Calculated properties

Cs2TeAt6 (Fm-3m) by DFT (r2SCAN) -> ρ_calc 6.10 g/cc, energy above the convex hull of competing phases -36 meV atom⁻¹
Li2Mg3Pb2 intermetallic (No. 72) by DFT (r2SCAN) -> ρ_calc 5.15 g/cc, energy above the convex hull of competing phases 12 meV atom⁻¹, cohesive energy Ec 2.25 eV per atom, density of states at the Fermi energy 0.094 per eV per atom
Se11Te (No. 5) by r2SCAN+rVV10+SOC -> average electron effective mass 0.21 mₑ
lithium samarium sulfide LiSmS2 (No. 166) by DFT (PBEsol) -> energy to promote an f electron to empty band states (Hubbard-I limit) 6.3 eV
lutetium magnesium hydride Lu3MgH4 (No. 123) by DFT (r2SCAN) -> net magnetic moment μ 0.00 μ_B/atom
HfWRuC (P-6m2) by DFT (r2SCAN) -> mean atomic volume 13.8 A^3/atom
lanthanum iridium silicide LaIrSi (No. 109) by DFT (r2SCAN) -> ρ_calc 9.13 g/cc, energy above the convex hull of competing phases 72 meV atom⁻¹, cohesive energy Ec 6.27 eV per atom, density of states at the Fermi energy 0.42 per eV per atom
potassium tin trichloride (No. 62) by G0W0 with the Wannier-Mott model (from r2SCAN) -> energy of the lowest-lying direct excitonic state at the G₀W₀+BSE level 3.15 eV
rubidium lanthanum sulfide RbLaS2 (No. 166), biaxially strained by +1.2% in the (10-10) plane by DFT (r2SCAN) -> calculated band gap 2.98 eV [experiment: RbLaS2 (R-3m): band gap = 3.84 eV (doped, band edge in photoluminescence excitation)]
sodium platinum oxide Na2PtO3 (No. 70) by DFT (r2SCAN) -> calculated band gap 1.98 eV
HfZr (Pmma) by DFT (r2SCAN) -> ρ_calc 9.77 g/cc, energy above the convex hull of competing phases 32 meV atom⁻¹, cohesive energy Ec 6.02 eV per atom, density of states at the Fermi energy 0.66 per eV per atom
U2Ni2In intermetallic (No. 127) by DFT (r2SCAN) -> mean atomic volume 19.7 A^3/atom
dicopper oxide (No. 224), ε = +1.5% along [001], all other strain components zero by PET-OMat-S (machine-learned potential) -> softest optical mode frequency at q = 0 (negative if unstable) 44.02 1/cm
radium lutetium bismuth oxide Ra2LuBiO6 (No. 225) by DFT (r2SCAN) -> O2 release energy 4.27 eV per molecule, first-stage gravimetric O2 release capacity 1.7 %
KGaRu2O6 (C2/m) by r2SCAN+rVV10 -> ρ_calc 4.67 g/cc, cohesive energy Ec 4.92 eV per atom, density of states at the Fermi energy 0.16 per eV per atom
radium ruthenium chloride RaRuCl6 (No. 166) by time-dependent LDA -> position of the main maximum of −Im(1/ε) in TD-DFT 23.1 eV